First-principles data

r²SCAN+D3(BJ) gives C₃I₃N₃ in R3̄c (under 1.5 GPa) a cell volume per atom of 20 Å³ per atom.
r²SCAN gives Ba₃O₅TeYb₂ in P4/mmm a cell volume per atom of 21 Å³ per atom. In experiments on it, the volume is 20.34 Å³/atom (180 K, diffraction).
HSE gives HgTe in F-43m (+1% uniaxial strain along [111]) a cell volume per atom of 36 Å³ per atom. Experimentally, unstrained HgTe (F-43m) has a volume of 33.70 Å³/atom (diffraction).
HSE gives ordered Mg₀.₄Hg₀.₆S₀.₈Se₀.₂ in Imm2 a cell volume per atom of 25 Å³ per atom.
r²SCAN predicts that CaRh4Bi12 in Im-3 has a cell volume per atom of 27 Å³ per atom.
HSE predicts that Al₂B₆Cd in P6/mmm has a cell volume per atom of 9 Å³ per atom.
HSE06+D3 gives Al₂CS in P3̄m1 a cell volume per atom of 15 Å³ per atom.
r²SCAN+rVV10 gives C14H20N2O2 in P21/c a cell volume per atom of 8 Å³ per atom.